DFT results

cubic CuMn5Se8 in F-43m was studied in r²SCAN, where its d ln μ/d ln V of the magnetic moment μ equals 0.51 and its bulk modulus (K) equals 68.7 GPa.
Within r²SCAN, monoclinic La2ZnAl2 in C2/m is found to have a d ln μ/d ln V of the magnetic moment μ of 2.16 and a bulk modulus (K) of 52.6 GPa.
Within r²SCAN, hexagonal CrZn15 in P-6m2 is found to have a d ln μ/d ln V of the magnetic moment μ of 0.51 and a bulk modulus (K) of 94.5 GPa.
Within r²SCAN, tetragonal Nb2VSn in P42/mmc is found to have a d ln μ/d ln V of the magnetic moment μ of 2.30 and a bulk modulus (K) of 151 GPa.
Within r²SCAN, tetragonal Y2FeZnC in P4/mmm is found to have a d ln μ/d ln V of the magnetic moment μ of 1.28 and a bulk modulus (K) of 93.2 GPa.
orthorhombic V2CrGa in Ama2 was studied in r²SCAN, where its d ln μ/d ln V of the magnetic moment μ equals 2.07 and its bulk modulus (K) equals 116 GPa.
Within r²SCAN, orthorhombic NbCoNiPt in Pmmm is found to have a d ln μ/d ln V of the magnetic moment μ of 5.73 and a bulk modulus (K) of 221 GPa.
trigonal MgPtAsO6 in P-31c was studied in r²SCAN, where its d ln μ/d ln V of the magnetic moment μ equals 0.05 and its bulk modulus (K) equals 133 GPa.
MnCoAs in Pnma was studied in r²SCAN, where its d ln μ/d ln V of the magnetic moment μ equals 2.25 and its bulk modulus (K) equals 86.1 GPa.
When NbS2 (3-layer polytype, R3m) is measured, the bulk modulus is 57 GPa (powder X-ray diffraction in a diamond anvil cell to 14 GPa). rhombohedral NbS2 in R3m was studied in r²SCAN+rVV10, where its d ln μ/d ln V of the magnetic moment μ equals 1.41 and its bulk modulus (K) equals 38.5 GPa.
Within r²SCAN, ScMgSb in P4/nmm is found to have a d ln μ/d ln V of the magnetic moment μ of -0.46 and a bulk modulus (K) of 53.2 GPa.
orthorhombic SrCa3Ru2O8 in Iba2 was studied in r²SCAN, where its d ln μ/d ln V of the magnetic moment μ equals 0.05 and its bulk modulus (K) equals 154 GPa.